cubic Li2CuGe (space group F-43m) by anisotropic Eliashberg theory in PBEsol → T_c (aniso. Eliashberg) 0.0 K
ScZrBeAl3 (space group R-3m) by anisotropic Eliashberg theory in PBEsol → T_c (aniso. Eliashberg) 0.3 K
CaHg2 (space group P6/mmm) by anisotropic Eliashberg theory in PBEsol → T_c (aniso. Eliashberg) 0.6 K
BiPtBr (space group P4/nmm) by anisotropic Eliashberg theory in PBEsol → T_c (aniso. Eliashberg) 1.6 K
hexagonal Ba2ZnAlGe2 (space group P-6m2) by anisotropic Eliashberg theory in PBEsol → T_c (aniso. Eliashberg) 5.8 K
Cr3Si-type Nb3Si by anisotropic Eliashberg theory in PBEsol → T_c (aniso. Eliashberg) 22.4 K [experimental value: superconducting temperature 18 K (on a sample that was 50–70% A15 phase)]
orthorhombic BaGe (space group Cmcm) by anisotropic Eliashberg theory in PBEsol → T_c (aniso. Eliashberg) 0.0 K
tetragonal Zr2Cu (space group I4/mcm) by anisotropic Eliashberg theory in PBEsol → T_c (aniso. Eliashberg) 14.8 K [experimental value: Zr2Cu (I4/mmm): superconducting temperature 1 K]
cubic CaRhH3 (space group Pm-3m) by anisotropic Eliashberg theory in PBEsol → T_c (aniso. Eliashberg) 0.0 K
La2Cu (space group C2/m) by anisotropic Eliashberg theory in PBEsol → T_c (aniso. Eliashberg) 5.0 K
tetragonal NaPb6Sn (space group P4/mmm) by anisotropic Eliashberg theory in PBEsol → T_c (aniso. Eliashberg) 3.5 K
La2Rh3Zn (space group R-3m) by anisotropic Eliashberg theory in PBEsol → T_c (aniso. Eliashberg) 1.3 K
PbAs (space group Fm-3m) by anisotropic Eliashberg theory in PBEsol → T_c (aniso. Eliashberg) 2.0 K
hexagonal ZrPtAl (space group P-62m) by anisotropic Eliashberg theory in PBEsol → T_c (aniso. Eliashberg) 2.8 K
tetragonal LiZrIn2 (space group P4/mmm) by anisotropic Eliashberg theory in PBEsol → T_c (aniso. Eliashberg) 0.8 K
hexagonal NbBe5 (space group P6/mmm) by anisotropic Eliashberg theory in PBEsol → T_c (aniso. Eliashberg) 2.4 K